Ba2NdBiO6 in C2/m by r2SCAN -> compression modulus 120 GPa
Cs2PbCrCl6 in I4/m by r2SCAN+U+rVV10 shifted to the HSE06 gap -> ordinary refractive index at 589 nm 1.86, refractive index at 589 nm for light polarized along c 1.90
Ni2Hf3Si2O4 in I4/mmm by r2SCAN -> shear modulus 79 GPa, elastic modulus (E) 210 GPa
TaSe2S in Cmcm by r2SCAN+rVV10 -> S-site Vzz -4.19 ×10²¹ V/m², electric field gradient asymmetry η at the sulfur nucleus 0.06, size of the S NMR quadrupolar coupling CQ 7.03 MHz, highest zero-field quadrupole resonance frequency of the S nuclei 3.52 MHz
Mn2Au4Zn3 in C2/m by r2SCAN -> worst-axis ρ0λ 17.1 ×10⁻¹⁶ Ω m²
ordered Ba0.5Sr0.5Mg0.5Zn0.5 in P4mm by r2SCAN -> real permittivity ε′ at 633 nm -4.2, Im(ε) at 633 nm 12
W2RuCo5 in Amm2, -1.5% axial strain in the [010] direction by r2SCAN -> maximum first-shell W–neighbour separation r_max 2.643 angstrom, average lateral strain 0.400 %
K2CdCl4 in C2/m by LDA (remark: doubtful: it relaxed to a cell whose proportions differ from the given one's by over 8%) -> volume 24.7 Å³/atom
K2Sn2S5 in C2/c, hole carriers by HSE06 + SOC -> Seebeck coefficient at 300 K and a carrier concentration of 1e+18 cm⁻³ 591 uV/K, Seebeck coefficient at 300 K and a carrier concentration of 1e+19 cm⁻³ 393 uV/K, Seebeck coefficient at 300 K and a carrier concentration of 1e+20 cm⁻³ 203 uV/K, Seebeck coefficient at 300 K and a carrier concentration of 1e+21 cm⁻³ 71 uV/K
Li3PO4 (101)/NbBO4 (100) stack by r2SCAN+rVV10 with HSE06 band edges -> valence band lineup (Li3PO4 measured from NbBO4) -0.09 eV, conduction band lineup (Li3PO4 measured from NbBO4) 3.58 eV
HoNi2B2 in C2/c by r2SCAN -> ΔEf -0.62 eV/atom
LuScS2Cl2 in Pmm2 by r2SCAN+rVV10 -> Lu-site Vzz -2.27 ×10²¹ V/m², electric field gradient asymmetry η at the lutetium nucleus 0.45, size of the Lu NMR quadrupolar coupling CQ 191 MHz, highest zero-field quadrupole resonance frequency of the Lu nuclei 40.2 MHz, Sc-site Vzz -1.08 ×10²¹ V/m², electric field gradient asymmetry η at the scandium nucleus 0.56
AgMnBrCl6 in C2 by r2SCAN+U+rVV10 -> energy offset ΔE to the next same-spin valence band 0.15 eV
hexagonal CrSi2, pressurized to 5 GPa by r2SCAN -> lowest optical-branch frequency at the BZ center (negative for an imaginary mode) 213.0 cm^-1, lattice thermal conductivity at 300 K, averaged over x, y and z 31.37 W m⁻¹ K⁻¹, κph(300 K) perpendicular to the c axis 28.37 W m⁻¹ K⁻¹, κph ∥ c at 300 K 37.36 W m⁻¹ K⁻¹, average lattice thermal conductivity of the isotopically pure crystal at 300 K 33.55 W m⁻¹ K⁻¹ [measured: CrSi2 (P6222) at ambient pressure: thermal conductivity 10.6 W/(m K) (293 K), thermal conductivity 10.5 W/(m K) (single crystal, in the basal plane, 300 K, less the electrons' part), thermal conductivity 14.5 W/(m K) (single crystal, along c, 300 K, less the electrons' part)]
Mg2Ga in Cmcm by r2SCAN -> Ga 4s PDOS at EF (states/eV/Ga atom) 0.080, Ga 4p PDOS at EF (states/eV/Ga atom) 0.46
La4CO3 in Cmmm by r2SCAN -> wavelength of the reflectance dip 410 nm, reflectance at the local minimum of the reflection spectrum 10 %
GeSb4Te4 in P-3m1 by r2SCAN+rVV10 -> ΔEf -0.07 eV/atom
GeAs in I4mm by r2SCAN -> imaginary dielectric function ε2 (interband only) at 3 eV 22, imaginary dielectric function ε2 (interband only) at 5 eV 8.9
BaSn2S5 in Pccn, (010) surface, S termination above Sn, from the bulk band edges by r2SCAN+rVV10 -> surface ionization energy 6.41 eV
B2 YCd, interchange of one Cd atom and one Y atom, charge: 0 by r2SCAN -> ΔE for site exchange of a nearby atom pair 1.91 eV
BeO in F-43m by HSE06+BSE -> binding energy of the lowest zero-momentum exciton 0.653 eV, excitation energy of the lowest-lying bright excitonic state 8.805 eV, index of refraction n at a wavelength of 589 nm accounting for electron-hole attraction 1.829 [measured: BeO (phase not stated): refractive index 1.73 (single crystal, median index); BeO (wurtzite, P63mc): exciton binding energy 175 meV]
BaScTe2F in P4/mmm by r2SCAN+rVV10 -> slope of Eg versus pressure -22.6 meV/GPa, theoretical slope of Eg versus the natural logarithm of volume 1.26 eV, theoretical slope of the minimum direct gap vs. ln(V/V0) 1.26 eV, inverse volume compressibility 55.9 GPa
NbTi2S2Se4 in P3m1 by r2SCAN+D3(BJ) -> volume 21.7 Å³/atom
IrTe2 on AlGaAs2(110) by r2SCAN -> interface energy E_int 0.52 J m-2